Calculated properties

At the DFT-r2SCAN level, cadmium selenate in No. 31 shows an electron effective mass along [100] of 0.36 m0, an electron effective mass along c of 0.36 m0 and an electron effective mass along b of 0.37 m0.
At the DFT-r2SCAN level, RuZnP in No. 62 shows an average interband contribution to Im(ε) in the 800–2500 nm range of 16.
According to r²SCAN with spin–orbit coupling, n-type carriers in beta-dipotassium ditelluride (remark: The undoped crystal's own electrons and holes change the coefficient by 10 μV/K or more up to 10¹⁸ per cm³ at 900 K, and the second set's often at heavier doping and lower temperature too. Those values hang on the gap, and on giving electrons and holes the same relaxation time. r2SCAN usually makes a gap too narrow. HSE06 gives these bands a gap of 1.19 eV) has an absolute Seebeck coefficient S(T = 600 K) at doping level N = 1e+18 cm⁻³ of -488 uV/K, an absolute Seebeck coefficient S(T = 600 K) at doping level N = 1e+19 cm⁻³ of -294 uV/K and an absolute Seebeck coefficient S(T = 600 K) at doping level N = 1e+20 cm⁻³ of -127 uV/K.
At the r²SCAN with spin–orbit coupling level, Sc2Fe3Si in No. 194 shows an orbital magnetic moment of scandium with spins along c of -0.002 μ_B and an orbital contribution to the Sc magnetic moment with spins oriented along the a axis of -0.001 μ_B.
According to DFT-r2SCAN, La2PdAl7 in No. 109 has an unscreened plasma frequency of 2.95 eV, a Fermi velocity vF (rms) of 5.73 ×10⁵ m/s, a product of resistivity and mean free path of 36.1 ×10⁻¹⁶ Ω m², a minimum unscreened plasma frequency of 2.31 eV, a maximum plasma frequency of 3.23 eV and a best-axis ρλ of 31.8 ×10⁻¹⁶ Ω m².
At the r²SCAN+rVV10 with HSE06 band edges level, a bismuth vacancy in Bi3GaS6 in No. 36 (8b site (0.19, 0.4, 0.07), under growth conditions most favorable to the defect) (remark: further charges may be stable) shows a formation energy (charge +3, Fermi level at VBM) of -1.64 eV, a formation energy (charge +2, Fermi level at VBM) of -0.78 eV, a formation energy (charge +1, Fermi level at VBM) of -0.21 eV, a formation energy (charge 0, Fermi level at VBM) of 1.54 eV, a formation energy (charge -1, Fermi level at VBM) of 2.21 eV and a formation energy (charge -2, Fermi level at VBM) of 3.82 eV.
According to HSE06 with spin–orbit coupling, n-type carriers in Cd2ZnTe3 in No. 9 has a largest ratio of power factor to scattering time at 300 K of 1.3 ×10¹⁰ W/(m K² s), a largest ratio of power factor to scattering time at 600 K of 3.5 ×10¹⁰ W/(m K² s) and a largest ratio of power factor to scattering time at 900 K of 6.2 ×10¹⁰ W/(m K² s).
At the DFT-PBEsol level, full-Heusler Co2FeGa shows a formation energy per atom of -0.25 eV/atom. As measured, it has a formation enthalpy of -103.2 kJ/mol, or -0.2674 eV/atom (powder, 298 K, high-temperature direct synthesis calorimetry).
At the DD-r²SCANH level, BaTiN2 in No. 129 (constrained to the BaHfN2 lattice) shows a calculated bandgap of 1.85 eV.
According to r²SCAN+rVV10, La3AuTe2 in No. 12 has a La 5d PDOS at EF (states/eV/La atom) of 1.27, a La 4f PDOS at EF (states/eV/La atom) of 0.13, an Au 5d PDOS at EF (states/eV/Au atom) of 0.058, a Te 5s PDOS at EF (states/eV/Te atom) of 0.010 and a Te 5p PDOS at EF (states/eV/Te atom) of 0.11.
At the r²SCAN+rVV10 level, C28H28Br2N4O10Zn in No. 2 shows an electron effective mass m* of 9.00 m0.
At the r²SCAN+U shifted to the HSE06 gap level, Na2Co3O6 in No. 12 shows a photon energy at which the direct absorption coefficient reaches 1 μm⁻¹ of 2.81 eV, a calculated absorption onset relative to the band gap of 0.02 eV, a photon energy at which the direct absorption coefficient reaches 10 μm⁻¹ of 3.00 eV, an optical absorption coefficient for vertical transitions at a wavelength of 589 nm of 0.00 per μm and an ideal solar cell efficiency for a 0.5 μm thick absorber with direct absorption only of 6.9 %.
At the r²SCAN+rVV10 level, C24H26N2O14Zn2 in P-1 shows a hole mass 6° off the a-axis of 16 m0 and an effective hole mass along a direction 12 degrees from the crystallographic b axis of 22 m0.
At the PBEsol+DMFT at 600 K with a fixed double counting level, Fe3GaSi2 in No. 19 (double counting: fixed, bands: pbesol, kelvin: 600) shows a smaller of the magnetic-ion shares of the valence and conduction band edge states in DMFT, taken as 0 when no gap exists or a wide band sets it of 0.00 % and a site-averaged persistent magnetic moment μ_Fe in DMFT of 0.60 μ_B.
According to HSE06 with spin–orbit coupling, tantalum(III) nitride in No. 189 has a ratio of electrical conductivity to relaxation time at 300 K without doping of 220 ×10¹⁸ per Ω m s, a ratio of electrical conductivity to relaxation time at 600 K without doping of 220 ×10¹⁸ per Ω m s and a ratio of electrical conductivity to relaxation time at 900 K without doping of 220 ×10¹⁸ per Ω m s.
At the DFT-r2SCAN level, Ag3In2GaO6 in No. 12 shows a formation energy per atom of -1.32 eV/atom.